Simulation summary

PBEsol+DMFT predicts that cubic Au1 In1 Pd1 Zr1 [F-43m] has a Sommerfeld coefficient of 3.536 mJ/(mol K²).

PBEsol+DMFT gives Pt5Ni7 [C2/m] a Sommerfeld coefficient of 116.05 mJ/(mol K²).

PBEsol+DMFT predicts that rhombohedral Re3 S4 Te4 V1 [R3m] has a Sommerfeld coefficient of 16.10 mJ/(mol K²).

PBEsol+DMFT gives orthorhombic Mn1 Ti1 V2 [Immm] a Sommerfeld coefficient of 12.884 mJ/(mol K²).

PBEsol+DMFT gives orthorhombic Al4 Au1 Ru3 [Pmmm] a Sommerfeld coefficient of 4.000 mJ/(mol K²).

PBEsol+DMFT predicts that monoclinic Co1 In1 Si1 [P2_1/m] (biaxially strained by +2% in the (010) plane) has a Sommerfeld coefficient of 4.791 mJ/(mol K²).

PBEsol+DMFT gives PdNi2Al [P4/mmm] (at 2.5 GPa) a Sommerfeld coefficient of 21.384 mJ/(mol K²).

PBEsol+DMFT gives orthorhombic Al2 Fe1 V1 [Cccm] a Sommerfeld coefficient of 26.564 mJ/(mol K²).

PBEsol+DMFT gives monoclinic Ag2 Ca2 Cu1 Ni7 [Pm] a Sommerfeld coefficient of 63.79 mJ/(mol K²).

PBEsol+DMFT gives tetragonal Co2 Y1 Zr1 [P4/mmm] a Sommerfeld coefficient of 14.800 mJ/(mol K²).

PBEsol+DMFT predicts that RuNi3 [Pm-3m] (on the lattice of RuPd3) has a Sommerfeld coefficient of 61.48 mJ/(mol K²).

PBEsol+DMFT gives alpha-titanium (Ti) [P6_3/mmc] a Sommerfeld coefficient of 2.686 mJ/(mol K²). Experimentally, it has a Sommerfeld coefficient of 3.35 mJ/(mol K²) (normal state, low-temperature heat capacity).

PBEsol+DMFT gives tetragonal Cr1 Pt2 W5 [P-4m2] a Sommerfeld coefficient of 26.040 mJ/(mol K²).

PBEsol+DMFT gives C40 VGe2 [P6422] a Sommerfeld coefficient of 8.019 mJ/(mol K²).

PBEsol+DMFT gives Z phase (TaCrN) (biaxially strained by +0.75% in the (001) plane) a Sommerfeld coefficient of 2.793 mJ/(mol K²).

PBEsol+DMFT predicts that orthorhombic C1 Co1 Ir1 Mg1 Ru1 [Pmmm] has a Sommerfeld coefficient of 13.855 mJ/(mol K²).

PBEsol+DMFT predicts that TaNb2Mn3 [P4/mmm] has a Sommerfeld coefficient of 5.190 mJ/(mol K²).

PBEsol+DMFT gives FePd4In5 [P4/mmm] a Sommerfeld coefficient of 30.52 mJ/(mol K²).

PBEsol+DMFT gives orthorhombic Co1 Ni2 Ru1 [Imm2] (under uniaxial strain of -0.75% in the [001] direction) a Sommerfeld coefficient of 28.664 mJ/(mol K²).

PBEsol+DMFT gives hexagonal Au3 Ni2 Y3 [P-62m] a Sommerfeld coefficient of 11.832 mJ/(mol K²).

PBEsol+DMFT gives orthorhombic Ag6 Hf1 Mg3 Ti2 [Cmmm] (under uniaxial strain of -1% in the [100] direction) a Sommerfeld coefficient of 37.40 mJ/(mol K²).

PBEsol+DMFT predicts that orthorhombic Al3 Cu1 Ni1 [Imm2] has a Sommerfeld coefficient of 3.450 mJ/(mol K²).

PBEsol+DMFT gives hexagonal Fe5 Sc1 [P6/mmm] (shear strain of +1.5% between the [1-100] and [11-20] directions) a Sommerfeld coefficient of 180.60 mJ/(mol K²).

PBEsol+DMFT predicts that Ni3In [Pm-3m] (+3.6% shear strain between [110] and [001]) has a Sommerfeld coefficient of 26.524 mJ/(mol K²). As measured, Ni3In (P63/mmc) has a Sommerfeld coefficient of 51.6 mJ/(mol K²) (with the phonons' share taken from Ni₃Sn, at a low temperature, from the heat capacity, on a sintered polycrystal).

PBEsol+DMFT gives tetragonal Ni1 Ti1 [I4/mmm] a Sommerfeld coefficient of 9.060 mJ/(mol K²).

PBEsol+DMFT predicts that orthorhombic Ni1 Pd2 [Immm] has a Sommerfeld coefficient of 31.86 mJ/(mol K²).

PBEsol+DMFT gives TiTe [I41md] (on the lattice of HfTe) a Sommerfeld coefficient of 1.212 mJ/(mol K²).

PBEsol+DMFT gives monoclinic N4 Ti1 W1 Zr2 [C2/m] a Sommerfeld coefficient of 5.000 mJ/(mol K²).

PBEsol+DMFT gives In4Co4BiSb3 [P-43m] (+2% uniaxial strain along [110], other dimensions held) a Sommerfeld coefficient of 17.36 mJ/(mol K²).

PBEsol+DMFT gives a (001) slab of Co1 Ni1 (t_film ≈ 8 Å, surface ∥ parent {10-11}_hex, Ir replacing the outermost Co) a Sommerfeld coefficient of 27.04 mJ/(mol K²).

PBEsol+DMFT gives RhCo3Ag2 [P1] a Sommerfeld coefficient of 142.20 mJ/(mol K²).

PBEsol+DMFT predicts that trigonal Al2 Co8 Mo1 W1 [P3m1] has a Sommerfeld coefficient of 57.76 mJ/(mol K²).